How well do first-principles methods describe CeSn3 (Pm-3m)?

Band gap
- calculated, PBE: 0.00 eV
- calculated, r²SCAN+D3(BJ): 0.00 eV
- calculated, r2SCAN: 0.00 eV
- calculated, WC: 0.00 eV
- calculated, PBEsol: 0.00 eV
- calculated, r²SCAN+rVV10: 0.00 eV
- experiment: 0 eV (AuCu3 type, a metal, no gap)

Formation energy
- calculated, LDA: -0.568 eV/atom
- calculated, revPBE+D3: -0.597 eV/atom
- calculated, BLYP: -0.357 eV/atom
- calculated, HSE06: -0.591 eV/atom
- calculated, rVV10: -0.518 eV/atom
- calculated, PBE+D3: -0.584 eV/atom
- calculated, r²SCAN+rVV10: -0.578 eV/atom
- calculated, HSE06, corrected for spin-orbit coupling: -0.59 eV/atom
- calculated, revPBE: -0.518 eV/atom
- calculated, r²SCAN+D4: -0.564 eV/atom
- calculated, r2SCAN: -0.536 eV/atom
- calculated, PBE: -0.54 eV/atom
- calculated, PBEsol: -0.577 eV/atom
- calculated, PBE0: -0.577 eV/atom
- experiment: -49.08 kcal/mol, or -0.5321 eV/atom (formation enthalpy, AuCu3 type, 298 K, DTA)
- experiment: -234 kJ/mol, or -0.607 eV per atom (formation enthalpy, by direct calorimetry)

Bulk modulus
- calculated, PBE+D3: 66.6 GPa
- calculated, vdW-DF-cx: 66.8 GPa
- calculated, r²SCAN, Reuss's bound at 300 K: 53.7 GPa
- calculated, vdW-DF2: 40.4 GPa
- calculated, PBEsol, Reuss's bound at 300 K, on the crystal relaxed again in that: 65.5 GPa
- calculated, revPBE+D3: 68.7 GPa
- calculated, PBE: 59.4 GPa
- calculated, PBEsol: 68.9 GPa
- calculated, vdW-DF3-opt2: 62.1 GPa
- calculated, LDA: 76.2 GPa
- calculated, AM05: 70.3 GPa
- calculated, optB88-vdW: 57.6 GPa
- calculated, r2SCAN: 67.81 GPa
- calculated, rev-vdW-DF2: 61.2 GPa
- experiment: 54 GPa
- experiment: 55 GPa
- experiment: 54.3 GPa (Cu3Au type)

Young's modulus
- calculated, vdW-DF2: 45.1 GPa
- calculated, r2SCAN: 88.33 GPa
- calculated, PBE: 82.2 GPa
- calculated, rVV10: 72.4 GPa
- calculated, rev-vdW-DF2: 86.5 GPa
- calculated, vdW-DF3-opt2: 87.9 GPa
- calculated, PBE+D3: 95.4 GPa
- calculated, vdW-DF-cx: 90.6 GPa
- calculated, PBEsol: 94.9 GPa
- calculated, optB88-vdW: 77.1 GPa
- calculated, LDA: 101 GPa
- calculated, revPBE: 76.8 GPa
- calculated, BLYP: 52.4 GPa
- calculated, revPBE+D3: 102 GPa
- experiment: 69 GPa (nanoindentation)

C11
- calculated, PBE+D3: 103 GPa
- calculated, PBE: 88.5 GPa
- calculated, r²SCANh: 87.7 GPa
- calculated, revPBE+D3: 108 GPa
- calculated, r2SCAN: 102.2 GPa
- calculated, BLYP: 64.3 GPa
- calculated, LDA: 114 GPa
- calculated, optB88-vdW: 85.2 GPa
- calculated, PBEsol: 105 GPa
- calculated, RPBE: 80.3 GPa
- calculated, AM05: 107 GPa
- calculated, rVV10: 79.3 GPa
- calculated, BEEF-vdW: 81.1 GPa
- calculated, vdW-DF3-opt2: 93.1 GPa
- experiment: 81 GPa

Lattice constant a
- calculated, r²SCAN+D3: 4.689 Å
- calculated, BLYP: 4.873 Å
- calculated, HSE06: 4.746 Å
- calculated, PBE0: 4.743 Å
- calculated, PBEsol: 4.634 Å
- calculated, LAK: 4.833 Å
- calculated, vdW-DF3-opt2: 4.692 Å
- calculated, LDA: 4.601 Å
- calculated, rev-vdW-DF2: 4.699 Å
- calculated, PBE: 4.719 Å
- calculated, revPBE+D3: 4.629 Å
- calculated, HSEsol: 4.695 Å
- calculated, r2SCAN: 4.724 Å
- calculated, vdW-DF-cx: 4.656 Å
- experiment: 4.722 Å (ordered Cu3Au type)
- experiment: 4.721 Å (powder, graphical extrapolation to 293 K, X-ray diffraction)